Calculated properties

Pb3CdS4 in P4/mmm
functional: HSE06
calculated smallest direct gap: 0.784 eV

tetragonal ordered Hf0.5Ti0.5Mo in P4/mmm
functional: WC
density of states within about 0.2 eV of the Fermi level: 1.639 states/eV per atom
mean Fermi velocity: 3.824 10⁵ m/s

CuGaSe2(103) with a tetragonal MoO2(100) overlayer
functional: r2SCAN+rVV10
remark: this method failed a lab check: work of separation
work of separation: 0.93 J/m²

monoclinic V-Au compound VAu4 in C2/m, (100) in-plane biaxial strain of +1%
functional: PBEsol
density of states within about 0.4 eV of the Fermi level: 0.768 states/eV per atom
largest spin moment on one atom: 2.046 μB
energy relative to the unstrained cell: 1.762 meV/atom
mean in-plane stress, positive in tension: 1.609 GPa
expt.: unstrained VAu4 (I4/m): ordered moment 1 μB (for V, pulsed-field magnetization)

monoclinic barium silver iridium fluoride (BaAg2IrF8) in P2/m, (100) in-plane biaxial strain of +3%
functional: r²SCAN
lattice constant a: 4.302 Å
lattice constant b: 7.920 Å
lattice constant c: 5.649 Å
density: 6.087 g/cm³
mean distance to the nearest neighbour: 2.170 Å
shortest distance from F to its first shell of neighbours: 1.942 Å

orthorhombic Zr-Ti-Mo-Zn compound ZrTi2MoZn2 in Cmmm, +1.5% axial strain in the [001] direction
functional: PBEsol
density of states within about 0.2 eV of the Fermi level: 0.868 states/eV per atom
energy relative to the unstrained cell: 1.131 meV/atom
uniaxial stress, positive in tension: 1.327 GPa

tetragonal cesium molybdenum fluoride (Cs3MoF6) in I4/mmm
functional: r2SCAN+U
effective density of valence states at 300 K: 1.1e+21 per cm³
distance to the next valence band of its spin: 0.14 eV

orthorhombic Ag-Cu compound Ag7Cu in Pmmm
functional: vdW-DF-cx
density of states within about 0.2 eV of the Fermi level: 0.269 states/eV per atom

Yb-In compound YbIn3, thin film exposing the (111) face, thickness ≈ 8 Å, Pb substituted for the outermost In
functional: PBEsol
remark: 4f levels left out
calculated band gap: 0.00 eV

samarium gallium garnet (Sm3Ga5O12)
functional: HSE06
remark: 4f levels left out
calculated band gap: 5.11 eV

monoclinic LuFCl2 in C2/c, external pressure of 4 GPa
functional: PBEsol
lowest optical phonon at the zone centre (negative if imaginary): 88.54 cm⁻¹
mean electronic relative permittivity: 3.763
long-wavelength refractive index (mean over directions): 1.940

Ba(PF6)2 in P-4m2
functional: r2SCAN and r2SCAN+rVV10
electronic permittivity: 1.83
ionic permittivity: 2.07
refractive index: 1.35
birefringence: 0.004
reflectance below the gap: 0.023
electronic polarisability: 11.5 Å³ per formula unit

diamond-cubic Ge, tin–lithium defect pair (Sn_Ge–Li_i)
functional: HSE06
binding energy (positive if they attract) (Fermi level at the valence band's top): 0.03 eV
binding energy (positive if they attract) (Fermi level at mid-gap): 0.03 eV
binding energy (positive if they attract) (Fermi level at the conduction band's bottom): 0.03 eV
binding energy (positive if they attract) (between neutral defects): 0.03 eV

rhombohedral potassium rubidium scandium chloride (KRb2ScCl6) in R-3
functional: revM11
calculated band gap: 10.98 eV

orthorhombic magnesium mercury sulfide (MgHg2S3) in Imm2
functional: r2SCAN+rVV10 and r2SCAN
largest longitudinal e: 0.66 C/m²
largest longitudinal d: 14.5 pC/N
largest shear d: 25.6 pC/N
size of hydrostatic d: 0.3 pC/N
largest longitudinal g: 107 mV m/N
largest thickness coupling k2: 3.6 %

Cs2CeAc2S6 in C2/m
functional: r2SCAN+rVV10
field gradient Vzz (Ac): 20.6 ×10²¹ V/m²
field gradient's asymmetry (Ac): 0.07

hexagonal Mo-Ni-Al compound MoNiAl in P-6m2
functional: PBEsol
volume: 13.3 Å³/atom

triclinic BaSiB2Se6 in P1
functional: r²SCAN
highest polar longitudinal frequency: 630 cm-1

MgRh2Al in Fm-3m, neutral Mg vacancy, 32-atom cell, from the pure elements
functional: MS-PBEl
remark: doubtful: it includes the strain energy of another functional's geometry
defect formation energy: 3.03 eV

Ta2NiSi in Amm2
functional: r²SCAN
calculated band gap with spin-orbit coupling: 0.00 eV

monoclinic barium silver indium telluride (BaAgInTe3) in P21/m
functional: r2SCAN+rVV10
elastic constant (C46): -0.5 GPa

tetragonal Ba8H2As4O in I4/mmm
functional: r2SCAN with spin–orbit coupling
valence spin splitting: 0.00 meV
valence spin splitting coefficient α: 0.00 eV Å
conduction spin splitting: 0.00 meV
conduction spin splitting coefficient α: 0.00 eV Å

hexagonal ordered Zr2In0.5Al0.5C in P-6m2
functional: r²SCAN
mean Bader charge (Zr): 1.59 e
mean Bader charge (In): -0.95 e
mean Bader charge (Al): -0.96 e
mean Bader charge (C): -2.22 e

alpha-quartz SiO2 in P3221, at 300 K
functional: r²SCAN
median free path (heat carriers): 8.3 nm
median speed (heat carriers): 3.5 km/s
median lifetime (heat carriers): 2.5 ps

hexagonal lanthanum platinum arsenide (La6PtAs2) in P-62m
functional: r2SCAN+rVV10
nearest neighbours (La–Pt): 2.98 Å
nearest neighbours (La–As): 3.19 Å

tetragonal strontium zinc silicide (SrZn3Si) in I4mm
functional: PBEsol+D3(BJ)
energy of formation: -0.34 eV/atom

monoclinic potassium titanium oxide (K6Ti2O7) in P21/c
functional: r²SCAN
energy above hull: 3 meV/atom
cohesive energy: 4.71 eV/atom
density: 2.57 g/cm³

rhombohedral Ca8AsP3I4 in R-3m, missing arsenic atom
functional: r2SCAN+rVV10 with HSE06 band edges
remark: further charges may be stable
transition level above valence band (+2/+1): 0.93 eV
transition level below conduction band (+2/+1): 1.34 eV

orthorhombic Cs2Al2Si3O10 in Fdd2, negative charge carriers (e⁻)
functional: r2SCAN with spin–orbit coupling
highest power factor over relaxation time (300 K): 2.8 ×10¹⁰ W/(m K² s)
highest power factor over relaxation time (600 K): 7.8 ×10¹⁰ W/(m K² s)
highest power factor over relaxation time (900 K): 14 ×10¹⁰ W/(m K² s)

monoclinic Zn-Ga-Al compound Zn8Ga2Al in C2/m
functional: r²SCAN
nearest neighbours (Zn–Ga): 2.49 Å
nearest neighbours (Zn–Zn): 2.51 Å
nearest neighbours (Zn–Al): 2.58 Å

monoclinic cesium silver dysprosium chloride (CsAgDyCl5) in C2/c
functional: r2SCAN+rVV10
remark: 4f levels left out
calculated band gap: 3.76 eV

hexagonal vanadium nickel gold carbide (V4NiAuC2) in P-6m2
functional: r²SCAN
electrons per atom (filled shells, C 2p): 3.3
band centre from the Fermi level (filled shells, C 2p): -4.68 eV